| Crystal | Symmetry | Case | experiment | Method | Result |
|---|---|---|---|---|---|
| BaAl2O4 | P6322 | +5.4% shear strain between [1-100] and [0001] | BaAl2O4 (P63): optical gap 6.5 eV (roughly, at 10 K, by ultraviolet excitation spectroscopy, on a powder) | PBEsol | calculated direct gap Eg,dir 4.296 eV |
| monoclinic BaBi2F8 | No. 12 | - | - | r²SCAN | calculated band gap Eg 4.87 eV |
| tetragonal NbFe2Ni | No. 123 | - | - | r²SCAN | Re(ε) at 633 nm 15; imaginary part of the dielectric function at 633 nm 39 |
| orthorhombic Au4Ge | No. 65 | - | - | r²SCAN | density of states at the Fermi energy 0.34 per eV per atom |
| tetragonal LaIrAuGe2 | No. 129 | - | - | r²SCAN | number of electrons in occupied 5d states per Au atom 9.6; Au 5d-band center vs. EF (occupied states) -4.92 eV; number of electrons in occupied 4s states per Ge atom 1.4; Ge 4s-band center vs. EF (occupied states) -9.01 eV; number of electrons in occupied 4p states per Ge atom 2.8; Ge 4p-band center vs. EF (occupied states) -3.44 eV |
| Ba2Mg6AgGa | R-3m | - | - | r²SCAN | V/N 29.1 Å³ per atom |
| Mg4Te3Se | P-4m2 | at 300 K | - | r2SCAN+rVV10 | κL ∥ a (within one 100 nm grain) 5.4 W/m·K; lattice thermal conductivity along the b axis within a single 100 nm grain 5.4 W/m·K; κL along c in a single 100 nm grain 3.5 W/m·K |
| Sc2Ge1.3Si0.7O7 | C2/m | random alloy | - | HSE06 | energy gap to the conduction band edge at the Γ point 6.58 eV |
| orthorhombic HgZnSeTe | No. 31 | (100) surface plane, 8.5 Å thick film | - | r²SCAN | surface ionization potential (IP) 5.48 eV |
| monoclinic BaPt4As6 | No. 15 | - | - | HSE06 + SOC | intrinsic σ/τ along the most conductive axis at 300 K 1.1e-05 ×10¹⁸ per Ω m s; intrinsic σ/τ along the most conductive axis at 600 K 0.016 ×10¹⁸ per Ω m s; intrinsic σ/τ along the most conductive axis at 900 K 0.24 ×10¹⁸ per Ω m s; electrical conductivity divided by relaxation time (undoped, second-best conducting axis, 300 K) 7.8e-06 ×10¹⁸ per Ω m s; electrical conductivity divided by relaxation time (undoped, second-best conducting axis, 600 K) 0.012 ×10¹⁸ per Ω m s; electrical conductivity divided by relaxation time (undoped, second-best conducting axis, 900 K) 0.17 ×10¹⁸ per Ω m s |
| BaPdSnBi | Cmcm | - | - | r2SCAN+rVV10 | R(450 nm) 42 %; R(550 nm) 52 %; R(633 nm) 55 %; R(650 nm) 55 % |
| monoclinic Y2C3 | No. 12 | - | - | r²SCAN | V/N 14.1 Å³ per atom |